First-principles data

Task: estimate the r2SCAN result for LaRhGe2 (lanthanum rhodium germanide) (space group Cmcm).
Answer: isochoric heat capacity (50 K) 37.6 J/(mol K), isochoric heat capacity (100 K) 71.2 J/(mol K), isochoric heat capacity (200 K) 90.8 J/(mol K), isochoric heat capacity (298 K) 95.6 J/(mol K), isochoric heat capacity (600 K) 98.8 J/(mol K) and isochoric heat capacity (1000 K) 99.2 J/(mol K)

Task: estimate the r2SCAN result for Mn2ZnN (manganese zinc nitride) (space group C2/m).
Answer: energy above hull 24 meV/atom, cohesive energy 3.56 eV/atom, states at Fermi level 0.20 per eV per atom, unenhanced Sommerfeld coefficient 1.88 mJ/(mol K²) and density 6.61 g/cm³

Q: What does PBEsol+DMFT give for intermetallic Ti2Ni5Pd (space group I4/mmm)?
A: The electronic heat capacity coefficient γ is 7.136 mJ/(mol K²).

As measured, Mn3Si (Fm-3m) has a Sommerfeld coefficient of 68.8 mJ/(mol K²) (roughly, at low temperatures, from the heat capacity, on a polycrystal). As measured, Mn3Si (cubic, Fm-3m) has a density of 6.6 g/cm³.
Q: What does r2SCAN give for Mn3Si (trimanganese silicide) (space group I4/mmm)?
A: The energy above hull is 0.0 meV/atom, the cohesive energy is 3.87 eV/atom, the states at Fermi level is 0.40 per eV per atom, the unenhanced Sommerfeld coefficient is 3.80 mJ/(mol K²) and the density is 6.66 g/cm³.

Task: estimate the r2SCAN result for Rb2Ta3MoO12 (rubidium tantalum molybdenum oxide) (space group R-3m).
Answer: energy above hull 74 meV/atom, cohesive energy 6.25 eV/atom, states at Fermi level 0.39 per eV per atom, unenhanced Sommerfeld coefficient 16.7 mJ/(mol K²), density 5.88 g/cm³ and formation energy with spin-orbit coupling -2.632 eV/atom

Task: estimate the r2SCAN result for TiMn2GaC2 (titanium manganese gallium carbide) (space group P6_3/mmc).
Answer: energy above hull 0.0 meV/atom, cohesive energy 5.31 eV/atom, states at Fermi level 0.40 per eV per atom, unenhanced Sommerfeld coefficient 5.64 mJ/(mol K²) and density 6.34 g/cm³

Q: What does PBEsol+DMFT give for intermetallic Co3AgAl4 (space group Im-3m)?
A: The electronic heat capacity coefficient γ is 24.688 mJ/(mol K²).

In experiments on K2B6O10 (phase not stated), the standard entropy is 251 J/(mol K).
Task: estimate the r2SCAN result for HP-KB3O5 (space group C2/c).
Answer: vibrational entropy (50 K) 8.1 J/(mol K), vibrational entropy (100 K) 28.8 J/(mol K), vibrational entropy (200 K) 72.9 J/(mol K), vibrational entropy (298 K) 113.4 J/(mol K), vibrational entropy (600 K) 218.7 J/(mol K) and vibrational entropy (1000 K) 317.7 J/(mol K)